Calculated properties

Within r2SCAN+rVV10, rhombohedral Na8O18Si7 [R-3m] is found to have a bulk modulus of 134 GPa. orthorhombic Co2CuNbTi [Ama2] was studied in PET-OMat-S (machine-learned potential), where its bulk modulus equals 166 GPa. monoclinic BaBiGePt2 [P2_1/m] was studied in PET-MAD-S 1.6 (machine-learned potential), where its bulk modulus equals 79 GPa. Within DFT (LDA), ZrNiSb [Pnma] is found to have a bulk modulus of 161 GPa. Within DFT-r2SCAN, Y4IrSi3 [Pmm2] is found to have a bulk modulus of 95 GPa. Within PET-OMat-S (machine-learned potential), Ga5InN6 [Pmm2] is found to have a bulk modulus of 155 GPa. Within r2SCAN+rVV10, tetragonal As2Cs2LiSc [P-4m2] is found to have a bulk modulus of 26 GPa. Within r2SCAN+rVV10, tetragonal AcBiLi [P4/nmm] is found to have a bulk modulus of 41 GPa. trigonal Be2CdSe4Zn [P3m1] was studied in GAM, where its bulk modulus equals 51 GPa. MgIn4ON4 [Cmc21] was studied in r2SCAN+rVV10, where its bulk modulus equals 135 GPa. Within DFT-r2SCAN, monoclinic NaSbS2 [C2/c] is found to have a bulk modulus of 26 GPa. Within DFT-r2SCAN, tetragonal BiCa2Pd2 [P4/mbm] is found to have a bulk modulus of 62 GPa. Within r2SCAN+rVV10, gunningite (ZnSO4·H2O) is found to have a bulk modulus of 66 GPa. Within DFT-r2SCAN, scheelite-type O4VY is found to have a bulk modulus of 155 GPa. Experiment gives it a bulk modulus of 138 GPa (powder, high-pressure XRD). Within DFT-PBEsol, hexagonal Au3Nb4 [P6/mmm] is found to have a bulk modulus of 201 GPa. Within PET-OMat-S (machine-learned potential), TaNi2Pd [Pmmn] is found to have a bulk modulus of 220 GPa.